First-principles data

r²SCAN run on CuGaWMo2O8 (Cmc21, No. 36) finished: incompressibility = 212 GPa
r²SCAN run on Ca2Pt2Zn3Ga (Cm) finished: incompressibility = 54 GPa
GGA-PBEsol run on W2AuPd3 (Pmm2, No. 25) finished: incompressibility = 264 GPa
r²SCAN run on Ta4CoZn (P4/mcc) finished: incompressibility = 208 GPa
r2SCAN+rVV10 run on ZnSbN (Cm, No. 8) finished: incompressibility = 18 GPa
r²SCAN run on Pt2Au (P63/mmc, No. 194) finished: incompressibility = 226 GPa
r2SCAN+D4, under hydrostatic pressure run on scheelite-type BaMoO4 (I41/a) finished: incompressibility = 65 GPa; vs measured: bulk modulus 56 GPa (scheelite, high-pressure synchrotron powder X-ray diffraction)
r²SCAN run on Ti2CoNiPt2Zn2 (P-4m2, No. 115) finished: incompressibility = 187 GPa
r²SCAN run on Ca4Ag4Bi3Sb (I4mm, No. 107) finished: incompressibility = 48 GPa
GGA-PBEsol run on NiB4 (R-3m, No. 166) finished: incompressibility = 262 GPa
GGA-PBEsol run on TiNbCN (P4/mmm) finished: incompressibility = 308 GPa
r²SCAN run on Ca2Mg (I4/mmm, No. 139) finished: incompressibility = 23 GPa